At the r2SCAN level, PbCa₃H₂ (Cmcm) shows a volume of 22.3 Å^3/atom. Experimentally, it has a volume of 22.45 Å³/atom (296 K, diffraction).